{"formula": "CuAuGa2O4", "sg": "P-6m2", "case": "at 300 K", "xc": "r²SCAN", "ω at 50% κ_ph accumulation (100 nm grains) [cm-1]": 108, "ω at 90% κ_ph accumulation (100 nm grains) [cm-1]": 276}
{"formula": "HfIn2Rh4Si", "sg": "P4/mmm, No. 123", "case": "-1% biaxial strain in the (001) plane", "xc": "HSEsol", "mean density of states in a window of roughly ±0.2 eV centred on E_F [states/eV per atom]": 0.315, "strain energy E_s [meV per atom]": 2.826, "mean biaxial stress (tension positive) [GPa]": -3.157}
{"formula": "ordered Cd0.8Hg0.2S0.8Te0.2", "sg": "Imm2, No. 44", "xc": "Stillinger-Weber (force field)", "remark": "without LO-TO splitting", "highest optical phonon frequency at Γ [cm-1]": 376}
{"formula": "ReSeTe", "sg": "P-1, No. 2", "xc": "HSE06+D3(BJ)", "theoretical bandgap [eV]": 1.14}
{"formula": "bismuth tungstate", "sg": "Aea2, No. 41", "case": "+2% biaxial strain in the (100) plane", "xc": "HSE06", "theoretical E_g (direct) [eV]": 3.753, "strain energy E_s [meV per atom]": 3.834, "mean biaxial stress (tension positive) [GPa]": 2.163}
{"formula": "HoAlTeO6", "sg": "P-31c", "xc": "r²SCAN", "V/N [Å³ per atom]": 11.7}
{"formula": "HfSbTi2", "sg": "P4/mmm, No. 123", "case": "on the lattice of Ti2NbSb", "xc": "optB88-vdW", "mean density of states in a window of roughly ±0.2 eV centred on E_F [states/eV per atom]": 1.156, "average v_F [10⁵ m/s]": 2.265}
{"formula": "Rh2ScSi2", "sg": "I4/mmm, No. 139", "xc": "HISS", "theoretical bandgap [eV]": 0.00}
{"formula": "Pd8CuP2", "sg": "C2/m", "xc": "r²SCAN", "average Pd Bader charge [e]": -0.06, "average Cu Bader charge [e]": 0.23, "average P Bader charge [e]": 0.13}
{"formula": "schneiderhöhnite (As5Fe4O13)", "xc": "r²SCAN+U", "occupation n_3d per Fe atom": 5.8, "occupied Fe 3d band center relative to the valence band maximum [eV]": -5.95, "occupation n_4s per As atom": 1.3, "occupied As 4s band center relative to the valence band maximum [eV]": -7.72, "occupation n_4p per As atom": 1.7, "occupied As 4p band center relative to the valence band maximum [eV]": -4.60}
{"formula": "BrClInK", "sg": "P4mm, No. 99", "xc": "r²SCAN+rVV10", "m* of holes parallel to the (001) plane [m₀]": 0.29, "c-axis hole effective mass [m₀]": 0.54}
{"formula": "LaMg2Sn2Zn2", "sg": "R-3m, No. 166", "xc": "r²SCAN", "electric field gradient V_zz at Sn [×10²¹ V/m²]": -7.48, "asymmetry parameter η of the Sn EFG tensor": 0.00}
{"formula": "barium trisulfide", "sg": "P-42_1m, No. 113", "case": "S-site P (P(S)), site 2c at 0 0.5 0.21", "xc": "r²SCAN+rVV10 with HSE06 band edges", "emission bandwidth at room temperature for electron capture by a center of charge 0 [eV]": 0.40}
{"formula": "Cu2PdRh", "sg": "Fm-3m, No. 225", "xc": "r²SCAN", "calculated density [g/cm3]": 10.73, "decomposition energy (negative if stable) [meV per atom]": 132, "crystal binding energy relative to isolated atoms [eV/atom]": 4.28, "density of states at the Fermi energy [per eV per atom]": 1.36}
{"formula": "N4Ta3V", "sg": "P-6m2, No. 187", "case": "(11-20) slab, 5.8 Å film", "xc": "r²SCAN", "remark": "doubtful", "highest spin magnetic moment among all atomic sites [μB]": 1.113}
{"formula": "Ac2Na3Te6U", "sg": "C2/m, No. 12", "xc": "r²SCAN+rVV10", "electric field gradient V_zz at Ac [×10²¹ V/m²]": 3.67, "asymmetry parameter η of the Ac EFG tensor": 0.43}
{"formula": "sodium hexafluorotitanate", "sg": "P-62m, No. 189", "xc": "BLYP", "formation energy from the elements [eV/atom]": -3.10}
{"formula": "K5TeO6", "sg": "C2/m", "xc": "r²SCAN", "magnetic ordering (Curie) temperature [K]": 36, "magnetic transition temperature from mean-field theory (MFT) [K]": 122, "Curie–Weiss θ [K]": 122, "spin wave (SW) bandwidth W_SW [meV]": 571}
{"formula": "Ce2O4Rb", "sg": "Cmcm, No. 63", "xc": "r²SCAN+U", "remark": "One compound that might be among its lowest competing phases, Ce16O27 (from the Materials Project, space group P1, with 86 atoms in its primitive cell), went uncalculated, so the energy above the hull may be too low", "ΔE_hull [meV per atom]": 82}
{"formula": "rock-salt strontium selenide", "sg": "Fm-3m, No. 225", "xc": "HSE06", "theoretical min. direct gap [eV]": 3.71, "theoretical E_g^SOC [eV]": 2.92, "theoretical smallest direct gap including spin–orbit coupling (SOC) [eV]": 3.56, "lab value": "smallest direct gap 4.47 eV (single crystal, optical spectra), band gap 3.81 eV (NaCl type, single crystal, 2 K, indirect, X conduction band to Γ valence band)"}
{"formula": "amorphous Ge50Sn10Te23S17", "xc": "r²SCAN+rVV10", "remark": "a learned potential made the glass", "harmonic lattice specific heat C_V at 500 K [J/(g K)]": 0.295, "harmonic lattice specific heat C_V at 600 K [J/(g K)]": 0.297}
{"formula": "CGa3N3Si", "sg": "Pm, No. 6", "xc": "AFQMC on cohesion (with the RPA's size correction)", "AFQMC cohesive energy [eV/atom]": 5.093, "ratio of the correlation contribution to the total cohesive energy [%]": 41}
{"formula": "Se in place of N at the interface of Pd(001) on GaN(0001)", "case": "0.71×10¹⁴ per cm²", "xc": "r²SCAN", "remark": "the reference site may not be converged; an idealized interface; this method failed its lab check on Si and Ge", "impurity segregation energy (interface minus bulk GaN) [eV]": -2.15}
{"formula": "NiTa2Zn3", "sg": "P6_3/mmc, No. 194", "xc": "r²SCAN", "average Ta Bader charge [e]": 0.72, "average Ni Bader charge [e]": -0.66, "average Zn Bader charge [e]": -0.26}